LaScS$_{3}$ [Pnma]; DFT-r2SCAN; mean vibrational wavenumber of the La sublattice: 100 cm⁻¹; mean vibrational wavenumber of the Sc sublattice: 214 cm⁻¹; mean vibrational wavenumber of the S sublattice: 228 cm⁻¹
stannite-type CuZn$_{2}$InSe$_{4}$, temperature: 600, bands: hse06, carriers: holes, doping: 19; strained cells' stresses (r²SCAN); longitudinal elastic modulus (AMSET input): 99 GPa
2H delafossite silver cobaltite; r²SCAN+U + spin-orbit coupling; undoped electrical conductivity over relaxation time along the a axis at 900 K: 0.0010 ×10¹⁸ per Ω m s; intrinsic electrical conductivity in the c direction divided by the relaxation time at 900 K: 0.0011 ×10¹⁸ per Ω m s
SrCa2Te3 [Immm], La on Sr's site, in the growth that favours it most; r²SCAN+rVV10 with HSE06 band edges (remark: further charges may be stable); defect formation energy at the valence band maximum (q = +1): -1.73 eV
La$_{8}$Rh$_{2}$Ir$_{3}$ [C2/m], Ir-193 Moessbauer spectrometry; DFT-r2SCAN; mean isomer shift δ with respect to metallic iridium: 3.52 mm/s
chalcopyrite CdSnP2 [I-42d]; DFT-r2SCAN; bulk modulus B: 65 GPa
La$_{6}$Ir$_{3}$P [P2$_{1}$/m]; DFT-r2SCAN; La 5d projected DOS at the Fermi level (states/eV per La atom): 0.59; La 4f projected DOS at the Fermi level (states/eV per La atom): 0.057; Ir 5d projected DOS at the Fermi level (states/eV per Ir atom): 0.10; P 3p projected DOS at the Fermi level (states/eV per P atom): 0.15
CaLaNi2In4 [Amm2]; DFT-r2SCAN (remark: metallic, and in good metals electrons carry most of the heat); B/G: 2.19; longitudinal sound velocity: 3.91 km s⁻¹; transverse elastic wave velocity v$_{t}$: 2.08 km s⁻¹; v$_{m}$: 2.33 km s⁻¹; Debye temperature θ$_{D}$: 247 K; minimum lattice contribution to the thermal conductivity: 0.57 W/(m·K)
Ag$_{2}$GeTe$_{3}$ [Cmc2$_{1}$]; r²SCAN+rVV10; constant-volume specific heat (Cv, 298 K): 0.216 kJ/(kg K)
ordered Mg$_{0.75}$Zn$_{0.25}$La [P4/mmm], neutral Mg vacancy defect (8-fold site), 32-atom supercell, referenced to the pure elements; DFT-HSE06 (remark: doubtful: it includes the strain energy of another functional's geometry); formation energy: 1.45 eV
Mg$_{3}$InGa$_{8}$ [P3m1]; DFT-r2SCAN; resistivity × MFP, worst axis: 19.1 ×10⁻¹⁶ Ω m²
Ge$_{3}$Se [Cmcm]; DFT-PBEsol; frequency of the lowest Γ-point optical mode (negative values denote imaginary frequencies): 45.21 cm⁻¹
hexagonal Ni$_{3}$Sn; r²SCAN+SOC; cell volume per atom: 12.5 A^3/atom; vs lab value: volume = 12.89 Å³/atom (diffraction)
Na$_{6}$ZnS$_{4}$ [P6$_{3}$mc]; DFT-r2SCAN; ordinary refractive index: 1.895; refractive index n$_{c}$ (E ∥ c): 1.910
4Hb-tantalum disulphide; r²SCAN+D3(BJ); cell volume per atom: 19.2 A^3/atom; vs lab value: TaS2 (Fmm2): volume = 35.06 Å³/atom (diffraction)
BiMnCr$_{2}$O$_{8}$ [Cmmm]; DFT-r2SCAN; magnetic ordering (Curie) temperature: 244 K; mean-field transition temperature T$_{MF}$: 355 K; T$_{CW}$: -66 K; magnon energy bandwidth: 135 meV
GeAsSe [Pnna], Sb on Se's site; DFT-HSE06; PL band width W(300 K) for hole capture by the -1 state: 0.21 eV
NaMn(CO$_{3}$)(PO$_{4}$) [P2$_{1}$]; DFT-HSE06; maximum magnitude of the atomic-sphere moment μ(Mn): 2.72 Bohr magnetons
YPd4Ge2 [P42/mnm]; DFT-r2SCAN; N(E$_{F}$): 0.46 per eV per atom
orthorhombic RaVN₂ [No. 64]; DFT-r2SCAN; energy above hull (E$_{hull}$): 13 meV per atom; cohesive energy: 5.12 eV per atom; mass per unit volume: 7.25 g/cc; heat of formation with spin-orbit effects included: -1.188 eV per atom
CaCu$_{3}$Sn$_{4}$O$_{12}$ [Im$\bar{3}$]; DFT-HSE06; theoretical minimum direct energy gap: 3.16 eV; theoretical band-gap energy (incl. SOC): 3.15 eV
Ruddlesden–Popper Sr3Ti2O7 [I4/mmm], V on Ti's site; r²SCAN with HSE06 band edges; zero-phonon line for hole capture in charge state 0: 2.28 eV; Franck–Condon relaxation energy on hole trapping by the 0 charge state: 0.78 eV; average vibrational quantum for hole capture by a center of charge 0: 85 meV; PL band maximum ħω_max for radiative capture of a VBM hole in charge state 0: 1.50 eV
IrPd$_{2}$Zn$_{3}$ [P4/mmm]; DFT-r2SCAN; cell volume per atom: 13.8 A^3/atom
Ru$_{4}$O$_{3}$F$_{9}$ [P1]; r²SCAN shifted to the HSE06 gap; theoretical absorption onset relative to the band gap: 0.02 eV; energy at which direct absorption first reaches 10 per micrometre: 1.57 eV; direct absorption coefficient at 589 nm: 45 per μm; ideal solar cell efficiency for a 0.5 μm thick absorber with direct absorption only: 32.9 %